First-principles data

r²SCAN run on ScCr4Al8 in I4/mmm finished: largest sphere-integrated spin magnetic moment = 2.80 Bohr magnetons, energy difference E_non-AM − EAM between the most stable non-altermagnetic and altermagnetic orders = -197 meV per magnetic atom
r2SCAN+U run on rutile CoF2 finished: largest sphere-integrated spin magnetic moment = 2.64 Bohr magnetons, avg. spin splitting (VBM − 1 eV to VBM) = 0.043 eV, average spin splitting within 1 eV above the conduction band minimum = 0.007 eV, energy difference E_non-AM − EAM between the most stable non-altermagnetic and altermagnetic orders = 2.2 meV per magnetic atom [experiment: ordered moment 2.57 μB (rutile, powder, for Co, neutron diffraction)]
r²SCAN run on Cs3TeF8 in I-42m finished: largest sphere-integrated spin magnetic moment = 0.17 Bohr magnetons
r²SCAN run on ULiKS3 in Cmcm finished: largest sphere-integrated spin magnetic moment = 1.91 Bohr magnetons, energy difference E_non-AM − EAM between the most stable non-altermagnetic and altermagnetic orders = -15 meV per magnetic atom
r²SCAN run on GdLiOSe in P4/nmm finished: largest sphere-integrated spin magnetic moment = 6.85 Bohr magnetons
r2SCAN+U run on MnHP2O7 in P2_1/c finished: largest sphere-integrated spin magnetic moment = 3.32 Bohr magnetons, energy difference E_non-AM − EAM between the most stable non-altermagnetic and altermagnetic orders = -2.8 meV per magnetic atom
r2SCAN+U run on Ni3VSb2P6O24 in R3 finished: largest sphere-integrated spin magnetic moment = 1.75 Bohr magnetons
r2SCAN+rVV10 run on Gd3CI3 in P2_1/m finished: largest sphere-integrated spin magnetic moment = 7.04 Bohr magnetons
r²SCAN run on NpScLiS4 in Imma finished: largest sphere-integrated spin magnetic moment = 2.93 Bohr magnetons
r2SCAN+U run on NiZnGeO4 in P4_122 finished: largest sphere-integrated spin magnetic moment = 1.70 Bohr magnetons, energy difference E_non-AM − EAM between the most stable non-altermagnetic and altermagnetic orders = -5.8 meV per magnetic atom
r²SCAN run on Zn5Co2Ti4 in P2/m finished: largest sphere-integrated spin magnetic moment = 0.70 Bohr magnetons
r²SCAN run on Ti8MnGa2 in Immm finished: largest sphere-integrated spin magnetic moment = 1.26 Bohr magnetons